Crystal	Symmetry	Case	Functional	Remark	Calculated energy band gap [eV]	measured
TlTi2Te4	C2/m	-	HSE06	-	0.0	-
CoNiIr	C2/m	-	HSE06	-	0.0	-
AgC2O2	P21/c	-	DD-RSH-CAM with spin-orbit coupling	-	3.7	-
Cs2NbSCl5	I4mm	-	HSE06	-	3.0	-
CrV(P2O7)2	P1	-	HSE06	-	1.6	-
MgSnN2	Pna21	-	HSE06	-	2.3	MgSnN2 (alloy, Fm-3m): band gap 2.3 eV
VCd3	Pm-3m	-1.5% uniaxial strain along [110], other dimensions held	PBEsol+SOC	not the ground state	0.0	-
La2GeBr2	P-3m1	on the lattice of La2SiBr2	LDA	-	0.3	-
SrB2S4	R-3	-	GW (G0W0 from r2SCAN)	-	4.8	-
V2MoRe	F-43m	-	HSE03	-	0.0	-
sulphotsumoite (Bi3Te2S)	-	-	HSE06	-	0.0	-
Y2MnN3	Immm	-	HSE06	-	1.1	-